- ε-dititanium nitride in No. 136: r²SCAN plasma frequency ω_p 3.94 eV, rms electron group velocity at E_F 4.02 ×10⁵ m/s, ρ_0λ product 13.0 ×10⁻¹⁶ Ω m², minimum plasma frequency 3.14 eV, largest principal value of ω_p 5.19 eV, figure of merit ρλ along the optimal transport axis 7.43 ×10⁻¹⁶ Ω m²
- Ti3Si in Pm-3n: r2SCAN-L density of states N(E) averaged over approximately E_F ± 0.2 eV 1.506 states/eV per atom
- Sr4Pd3Ag in No. 25: r²SCAN main component V_zz of the EFG tensor at Ag 8.36 ×10²¹ V/m², η of the EFG at Ag 0.36
- LaIr2Ga3 in No. 63: r²SCAN G-modulus 48.8 GPa, E-modulus 131 GPa, transverse contraction ratio 0.34, D_calc 11.1 g cm⁻³, bulk modulus (K) 133 GPa, Ranganathan–Ostoja-Starzewski anisotropy index 0.70
- film of SiO2(100) (I-42d) on IrF3(10-14), coincidence cell 3: r2SCAN+rVV10 shortest interatomic distance across the interface 1.62 Å
- Sc4GeSiN2 in P-6m2: r²SCAN CIELAB lightness 77, CIE a* 1, colour coordinate b* -4, C* 4
- InTi4S8 in No. 216: r²SCAN electronic DOS at the Fermi energy 0.13 per eV per atom
- C16H20N4O4 in No. 2: r2SCAN+rVV10 theoretical smallest valence-to-conduction band separation at the same k-point 3.36 eV
- Ag2ScSn3Se6 in No. 12: r²SCAN Ag 4d partial density of states at the Fermi level per eV per Ag atom 0.088, Sc 3d partial density of states at the Fermi level per eV per Sc atom 0.17, Sn 5s partial density of states at the Fermi level per eV per Sn atom 0.18, Sn 5p partial density of states at the Fermi level per eV per Sn atom 0.060, Se 4p partial density of states at the Fermi level per eV per Se atom 0.24
- MgZnO2 in P3m1: r²SCAN D_calc 4.273 g cm⁻³, average nearest-neighbor distance 1.971 Å, a 3.262 Å, lattice parameter c 5.130 Å, smallest separation between any zinc atom and another atom 1.982 Å
- LaBe13 in No. 226: r²SCAN La 5d partial density of states at the Fermi level per eV per La atom 0.63, La 4f partial density of states at the Fermi level per eV per La atom 0.044
- C7H9N2O4P in No. 2: r2SCAN+rVV10 O 2p electron count per atom (filled states) 5.0, VBM-referenced center of mass of the occupied O 2p partial DOS -2.81 eV, N 2p electron count per atom (filled states) 3.7, VBM-referenced center of mass of the occupied N 2p partial DOS -4.94 eV
- SrCuMnGe2 in I-4m2, +2% uniaxial strain along [001]: GGA-PBEsol strain energy 1.690 meV/atom, σ_uniaxial (tensile > 0) 1.599 GPa
- MgWAg2 in No. 10: r²SCAN cell volume per atom 17 Å³ per atom
- Nb2Ni in I4/mcm, +2.4% biaxial strain in the (100) plane, other dimensions held: HSE minimum optical phonon frequency ω_min at the Γ point (imaginary modes negative) 10.50 1/cm
- RuIrTe6 in No. 2, Ru-99 Mossbauer data: r2SCAN+rVV10 Ru Mössbauer isomer shift with respect to ruthenium metal -0.51 mm/s, Ru quadrupole coupling constant -0.13 mm/s, main component V_zz of the EFG tensor at Ru -1.62 ×10²¹ V/m², η of the EFG at Ru 0.20
- Na2SrGeS4 in I-42m: r²SCAN cell volume per atom 24 Å³ per atom [observed: Na2SrGeS4 (R3c): volume 23.15 Å³/atom (296 K, diffraction)]
- RhAsSe in No. 198, under 10 GPa: HSE (remark: without LO-TO splitting) highest-frequency Γ mode without LO–TO splitting 318 1/cm
- CuAuCdGeTe4 in No. 82: HSE theoretical bandgap energy 0.3 eV
- Sr2MgWO6 in C2/m: r²SCAN density of states effective mass for electrons 2.6 m0, conduction band effective density of states N_c at 300 K 1e+20 per cm³, energy separation to the next conduction band 0.32 eV, hole mass 2.2 m0, valence band DOS mass 6.3 m0, effective valence band density of states (300 K) 4e+20 per cm³
- CuInS2 (copper indium disulfide) in No. 33: r²SCAN cell volume per atom 21 Å³ per atom [observed: CuInS2 (I-42d): volume 21.04 Å³/atom (diffraction)]
- GaVO4 (gallium orthovanadate) in No. 82: r²SCAN (remark: signs depend on the cell's orientation) piezoelectric constant e14 -0.05 C/m², piezoelectric constant e15 -0.15 C/m², piezoelectric constant e31 -0.37 C/m², piezoelectric constant e36 0.18 C/m²
- YAg4Zn in C2/m: r²SCAN Y 4d partial density of states at the Fermi level per eV per Y atom 0.92, Ag 4d partial density of states at the Fermi level per eV per Ag atom 0.037, Zn 3d partial density of states at the Fermi level per eV per Zn atom 0.006
- Cs2Ni(SO4)2·6H2O in No. 14: r2SCAN+U and HSE06 static ε_r 5
- LaIr4Ga6 in No. 187: r²SCAN ε_2 at 0.5 eV excluding the intraband (Drude) term 111, ε_2 at 0.75 eV excluding the intraband (Drude) term 57, ε_2 at 1 eV excluding the intraband (Drude) term 42, ε_2 at 1.25 eV excluding the intraband (Drude) term 32, ε_2 at 1.5 eV excluding the intraband (Drude) term 24, ε_2 at 2 eV excluding the intraband (Drude) term 21
- a-Zn0.8Mg0.2O/GaN gate stack: r2SCAN with hybrid band edges (remark: a learned potential made the glass) valence band offset (VBO, barrier for holes) 0.577 eV
- Y2MnRu3 in No. 194: r²SCAN ΔE_f -0.3 eV atom⁻¹
- H4SnNCl3 in No. 146: GGA-PBEsol minimum optical phonon frequency ω_min at the Γ point (imaginary modes negative) 58.32 1/cm
- NbPdPt in No. 44: r²SCAN (ρλ)_max (worst transport axis) 18.7 ×10⁻¹⁶ Ω m²
- PtRu2O6 in No. 164: r²SCAN phonon band centre 413 1/cm, Debye temperature from the mean lattice vibrational frequency 792 K, max. phononic bandgap width 42 1/cm, zero-point vibrational energy 76.8 meV/atom, c_V(298 K) 0.324 J/g·K
- GaSnMoO6 in No. 102: r2SCAN+U and HSE06 strongest IR peak position 396 1/cm, integrated molar absorption coefficient of the strongest IR band 3382 km/mol, combined IR intensity of all vibrational modes 11429 km/mol, wavenumber of the highest-lying longitudinal polar phonon 789 1/cm
- Au3SiBi in No. 74: r²SCAN Bader volume averaged over Au sites 22.5 Å^3, Bader volume averaged over Si sites 12.4 Å^3, Bader volume averaged over Bi sites 25.4 Å^3